At the r2SCAN meta-GGA level, Na₄Ga₃Ge₃O₁₂BH₄ sodalite shows a specific heat at constant volume at 298 K of 0.635 kJ/(kg K). According to r2SCAN meta-GGA, CaTiPd6 (P4/mmm) has an imaginary part of the interband dielectric function at 3 eV of 20 and an imaginary part of the interband dielectric function at 5 eV of 6.8. According to MS2, GaAs (P63/mmc) (on the lattice of AlAs) has a density of states within about 0.2 eV of the Fermi energy of 0.371 states/eV per atom and an average electron speed at the Fermi level of 8.489 10⁵ m/s. According to PET-MAD-S 1.6 (machine-learned potential), GaAlZn₂Y (P4/nmm) (1/1 SL) has an E_form of -0.51 eV atom⁻¹. At the r2SCAN+rVV10 level, Cu(111) on top of bixbyite-structured Y₂O₃(110) (remark: this method failed a lab check: a work of adhesion's change between two substrates) shows a work of separation (WoS) of 1.13 J m-2, an effective work of adhesion min(W_sep, 2γ_metal) of 1.13 J m-2 and a wetting angle of 113 °. According to r2SCAN meta-GGA, AlPt₉Zr₂ (P4/mmm) (remark: metallic, and in good metals electrons carry most of the heat) has a bulk-to-shear modulus ratio of 2.45, a vl of 4.66 km/s, a vt of 2.39 km/s, a mean sound velocity vm of 2.68 km/s, a T_Debye of 318 K and a minimum lattice contribution to the thermal conductivity of 0.84 W/(m K). According to r2SCAN meta-GGA, CaGa2O4 (P21/m) has a volume per atom of 11.8 Å3/atom. Experiment gives CaGa2O4 (P21/c) a volume of 13.29 Å³/atom (diffraction). At the r2SCAN meta-GGA level, BaZn2(PO4)2 (P21/c) (at 300 K) shows a 100 × F_cubic/F_harmonic at classical thermal displacements of 14. According to r2SCAN+rVV10, cisplatin (dichlorodiammineplatinum(II)) has a G of 8.8 GPa, a Young's modulus E of 23.0 GPa, a Poisson ratio (ν) of 0.31, a D_calc of 4.01 g/cm3, a K of 19.8 GPa and a universal anisotropic index of 2.6. Experiment gives it a density of 3.738 g/cm³ (cis). According to r2SCAN+rVV10, a-As₂₃Te₃₆Se₄₁ (at.%) (remark: a learned potential made the glass) has a material density of 4.983 g/cm3, an elastic modulus of 16.952 GPa, a CN_avg of 2.307, a mean bond length of 2.559 Å and a ΔE_form of 0.046 eV atom⁻¹. At the r2SCAN+rVV10 level, Pt₃RhBa₈ (R3̄m) shows a N(EF) with SOC of 0.44 per eV per atom. At the Meep, on r2SCAN with the gap of HSE06 level, ScHf2IrPt2SnBiSb (Imm2) shows an ER of the wire-grid polarizer (WGP) at 365 nm of 52.9 dB and a wire-grid polarizer transmittance at 365 nm of 59 %. According to DFT (PBEsol), CuIrCaSi₂ (I4̄m2) has a product of resistivity and electron mean free path in the ab plane of 12.04 10⁻¹⁶ Ω m², an out-of-plane (c-axis) ρλ product of 14.18 10⁻¹⁶ Ω m², a Poisson's ratio (Voigt–Reuss–Hill average) of 0.305, a polycrystalline longitudinal sound velocity of 5.282 km/s, a shear sound speed (polycrystalline) of 2.800 km/s and a Debye characteristic temperature from elastic data of 368.7 K. According to r2SCAN meta-GGA, Ce5NdN6 (C2/m) has a Ce 5d contribution to N(EF) in states per eV per Ce atom of 0.28, a Ce 4f contribution to N(EF) in states per eV per Ce atom of 1.70, a Nd 5d contribution to N(EF) in states per eV per Nd atom of 0.35 and a N 2p contribution to N(EF) in states per eV per N atom of 0.032. According to r2SCAN meta-GGA, La6TiGe2S14 (P3) has a zz component of the Ti electric-field-gradient tensor in its principal axis system of 5.46 ×10²¹ V/m², an asymmetry parameter η of the Ti EFG tensor of 0.00, a magnitude of e²qQ/h at the Ti site of 32.6 MHz and a highest zero-field quadrupole resonance frequency of the Ti nuclei of 6.98 MHz. According to r2SCAN meta-GGA, HfZr5Ti2 (Immm) has a mean Hf Bader volume of 23.1 Å3, a mean Zr Bader volume of 22.1 Å3 and a mean Ti Bader volume of 20.4 Å3. According to r2SCAN meta-GGA, Ba₂Li₂SbAs (P6̄m2) has a hole effective mass (harmonic mean over directions) of 0.311 m_0. According to r2SCAN meta-GGA, TaCrRh6 (P4/mmm) has a shortest Rh–Rh bond length of 2.68 Å, a minimum chromium–rhodium bond distance d_min of 2.69 Å and a minimum tantalum–rhodium bond distance d_min of 2.71 Å. According to r2SCAN+U, potassium ferrite (Pbca) has an energy above hull (E_hull) of 0.0 meV per atom and a D_calc of 3.37 g/cm3. At the r2SCAN+SOC level, mobile holes (h⁺) in MoW₂Te₄Se₂ (P3m1) (remark: The undoped crystal's own electrons and holes change the coefficient by 10 μV/K or more up to 10¹⁸ per cm³ at 300 K, up to 10¹⁹ at 600 K and up to 10²⁰ at 900 K, and the second set's often at heavier doping and lower temperature too. Those values, of which some even have their sign reversed, hang on the gap, and on giving electrons and holes the same relaxation time. r2SCAN usually makes a gap too narrow. HSE06 gives these bands a gap of 0.38 eV) shows a thermopower at 900 K for a doping level of 1e+18 cm⁻³ of -93 uV/K, a thermopower at 900 K for a doping level of 1e+19 cm⁻³ of -49 uV/K, a thermopower at 900 K for a doping level of 1e+20 cm⁻³ of 130 uV/K and a thermopower at 900 K for a doping level of 1e+21 cm⁻³ of 111 uV/K. According to r2SCAN meta-GGA, Cr₂MoSi₆ (C222) has a calculated smallest direct band-gap energy Eg,dir of 0.66 eV. At the r2SCAN+U level, CrMnAc₂O₆ (Cmmm) shows a volume per atom of 12.4 Å3/atom. According to r2SCAN meta-GGA, Rh₂La₂O₇ (Fd3̄m) has a bulk modulus B of 189 GPa. According to PBEsol+DMFT at 600 K, MnV2O4 (Fd-3m) has a proportion of states on the magnetic ions at the poorer edge of the DMFT band gap, defined as 0 if the gap is absent or set by a broad band of 85 %. At the DFT (PBEsol) level, Ca₃PIBr₂ (P4/mmm) (remark: without LO-TO splitting) shows a top zone-centre optical mode of 237 1/cm. At the r2SCAN+rVV10 level, Os(0001)/NiSi(111), coincidence cell 2 shows a work of interfacial separation of 4.87 J m-2, a shortest interatomic distance across the interface of 2.31 Å and a contact potential difference Φ(film) − Φ(substrate) of 0.495 eV. According to r2SCAN meta-GGA, SrCuC₂O₆ (P1̄) has a G of 26.2 GPa, a Young's modulus E of 68.8 GPa, a Poisson ratio (ν) of 0.31, a D_calc of 3.80 g/cm3, a K of 43.8 GPa and a universal anisotropic index of 4.4. At the rev-vdW-DF2 level, ScS₂ (R3m) shows an E_form of -1.33 eV atom⁻¹. According to HSE06 hybrid DFT, Al₄InN₃As₂ (R3m) (same cell size and shape as InGa₄N₃As₂) has a density of states within about 0.2 eV of the Fermi energy of 0.075 states/eV per atom. According to r2SCAN meta-GGA, HfSnO4 (Cmmm) has a bulk modulus B of 216 GPa. According to r2SCAN+rVV10, ThS₂(001)/GdVO₄(100) has a work of interfacial separation of 0.650 J m-2, a shortest interatomic distance across the interface of 2.45 Å and an interface dipole potential of 1.04 eV. According to r2SCAN+rVV10, InBr(110)/CuInSe₂(110) has a work of interfacial separation of 0.492 J m-2, a shortest interatomic distance across the interface of 2.63 Å and an interface dipole potential of -0.701 eV.